Computed values

## VNi₆Zn in P4/mmm
r²SCAN results
m(V): -0.21 Bohr magnetons

## YZr₄N₄ in C2/m, spin-orbit: if heavy
anisotropic Eliashberg theory in r2SCAN results
r2SCAN superconducting critical temperature from the anisotropic Eliashberg equations with any spin–orbit coupling (SOC) correction applied: 8.6 K

## BaP₈ in P-1
r²SCAN results
remark: without LO-TO splitting
top zone-centre optical mode: 492 1/cm

## PdAu₂O₄ in P4/ncc, temperature: 300 K
r²SCAN results
100 × F_cubic/F_harmonic at classical thermal displacements: 14
four-phonon scattering as a percentage of all scattering of heat-carrying phonons: 4
percent of lattice heat conduction due to interband phonon tunneling: 2

## Nb2Ru3Ge2 in R3m
r²SCAN results
bulk modulus divided by modulus of rigidity: 2.37
longitudinal wave velocity: 6.07 km s⁻¹
shear sound velocity: 3.16 km s⁻¹
mean acoustic wave velocity: 3.53 km s⁻¹
Debye characteristic temperature: 419 K
theoretical minimum κL: 1.1 W/mK

## La₂Ga₃Ge in Fmmm
r²SCAN results
real part of the dielectric function at 633 nm: -5.0
ε2 at 633 nm: 18

## perovskite DyGaO₃, temperature: 300 K
r²SCAN results
frequency below which phonons contribute 50% of κL: 66 1/cm
frequency below which phonons contribute 90% of κL: 218 1/cm

## K3HoSi2O7 in P63/mcm
r²SCAN results
elastic shear modulus: 52.2 GPa
Young's modulus (Y): 133 GPa
Poisson's ratio (μ): 0.27
density ρ: 3.75 g cm⁻³
modulus of hydrostatic compression: 98.2 GPa
elastic anisotropy index Aᵁ: 0.02

## Cs2RbNpCl6 in P21/c
r2SCAN+rVV10 shifted to the HSE06 gap results
refractive index at 589 nm in a direction 13° from the a axis: 1.61
principal refractive index at 589 nm (axis inclined 47° to c): 1.62
RI at 589 nm (along b): 1.63

## KGa₂PaBr₈ in P2/m
r2SCAN+rVV10 results
distance between the nearest protactinium and bromine atoms: 2.68 angstrom
distance between the nearest gallium and bromine atoms: 2.74 angstrom
distance between the nearest potassium and bromine atoms: 3.17 angstrom

## BaGaSnH in P3m1, La atom occupying a Ba lattice site (La_Ba), Δμ from equilibrium with the host's decomposition products
r2SCAN with HSE06 band edges results
defect formation energy E^f for a mid-gap Fermi level: 0.62 eV

## Fr₂SeO₃ in P-3m1
r2SCAN+rVV10 results
hole effective mass mh* in the (001) plane: 3.9 m_e
hole eff. mass (c direction): 1.7 m_e

## MnHfTaO6 in P42nm
r2SCAN+U results
volume: 11.7 Å³/atom

## YZrAu₆ in Pmm2
r²SCAN results
hyperbolic spectral bandwidth Δ(ħω): 0.00 eV
mean imaginary part of the interband dielectric function from 800 to 2500 nm: 40

## K₂Li(NH₂)₃ in P4₂/m
r²SCAN results
volume: 11.4 Å³/atom
measured: volume 11.52 Å³/atom (diffraction)

## Hf3Ga in Pm-3m
r²SCAN results
average Bader volume per Hf atom: 18.8 Å^3
average Bader volume per Ga atom: 22.7 Å^3

## LiLuPdGe in F-43m
optB86b-vdW results
elastic stiffness constant C44: 63.33 GPa
isotropic Poisson ratio (VRH): 0.315
polycrystalline P-wave velocity: 4.081 km s⁻¹
polycrystalline transverse sound velocity: 2.121 km s⁻¹
Debye characteristic temperature from elastic data: 277.7 K

## RbBSe₃ in P2₁/c, O atom occupying a Se lattice site (O_Se), 4e site (0.04, 0.69, 0.86)
r2SCAN+rVV10 with HSE06 band edges results
remark: further charges may be stable
(+/0) charge transition level above the VBM: 0.12 eV
(+/0) charge transition level below the CBM: 2.38 eV

## HgZnSe₂ in P-4m2, valence-band holes
HSE06 with spin–orbit coupling results
largest ratio of power factor to scattering time at room temperature with a thermopower of at least 100 μV/K in magnitude: 5.8 ×10¹⁰ W/(m K² s)
largest ratio of power factor to scattering time at 600 K with a thermopower of at least 100 μV/K in magnitude: 20 ×10¹⁰ W/(m K² s)

## CsLi2YI6 in P1
r2SCAN+rVV10 results
cesium 5p occupation number per atom: 6.0
centre of gravity of the occupied Cs 5p states with respect to the top of the valence band: -7.25 eV
yttrium 4d occupation number per atom: 1.8
iodine 5p occupation number per atom: 5.5
centre of gravity of the occupied I 5p states with respect to the top of the valence band: -1.27 eV

## Ac₆CdSi₂S₁₄ in P3
r2SCAN+rVV10 results
cadmium 4d occupation number per atom: 10
centre of gravity of the occupied Cd 4d states with respect to the top of the valence band: -7.58 eV
actinium 6d occupation number per atom: 1.8
actinium 5f occupation number per atom: 0.5
centre of gravity of the occupied Ac 5f states with respect to the top of the valence band: -2.47 eV
silicon 3p occupation number per atom: 2.2

## KErW2O8 in C2/c
r²SCAN results
valence-band separation Ev1 − Ev2: 0.01 eV

## anatase TiO₂ in I4₁/amd, +1.12% shear deformation between [001] and [100]
GFN1-xTB (tight binding) results
elastic strain energy: 0.148 meV atom⁻¹
shear stress σs: 0.451 GPa

## Ag2PbAuCl8 in P2/m
r2SCAN+rVV10 results
distance between the nearest gold and chlorine atoms: 2.35 angstrom
distance between the nearest silver and chlorine atoms: 2.52 angstrom
distance between the nearest lead and chlorine atoms: 2.86 angstrom

## FeIr2 in C2/m
r²SCAN results
elastic stiffness C46: 9.1 GPa

## Y₂Ti₂O₇ in P2₁/c
r²SCAN results
magnetic moment: 0.00 Bohr magnetons per atom

## HgZn₇Se₈ in P3m1
PBEsol results
computed minimum vertical band gap: 0.341 eV

## FeOF3 in P-1
r2SCAN+U+rVV10 results
electric field gradient Vzz at Fe: 3.41 ×10²¹ V/m²
asymmetry parameter η of the Fe EFG tensor: 0.92
electric field gradient Vzz at O: 14.4 ×10²¹ V/m²
asymmetry parameter η of the O EFG tensor: 0.01
size of the O NMR quadrupolar coupling CQ: 8.89 MHz
position of the highest-frequency peak in the oxygen NQR spectrum: 2.67 MHz

## Y₃Ga₃V₂O₁₂ in Ia-3d, neutral vacant Ga site (Va_Ga), in the gallium-rich limit
r²SCAN results
energy of formation: 2.14 eV

## K₆MnS₄ in P6₃mc
r2SCAN+rVV10 results
bulk modulus divided by modulus of rigidity: 2.07
longitudinal wave velocity: 4.42 km s⁻¹
shear sound velocity: 2.39 km s⁻¹
mean acoustic wave velocity: 2.67 km s⁻¹
Debye characteristic temperature: 260 K
theoretical minimum κL: 0.55 W/mK

## KScH2As2O8 in C2/c
r²SCAN results
cV(298 K): 0.638 J/(g K)

## Y2GeAt2 in R-3m
r2SCAN+rVV10 results
distance between the nearest yttrium and germanium atoms: 2.90 angstrom
distance between the nearest yttrium and astatine atoms: 3.24 angstrom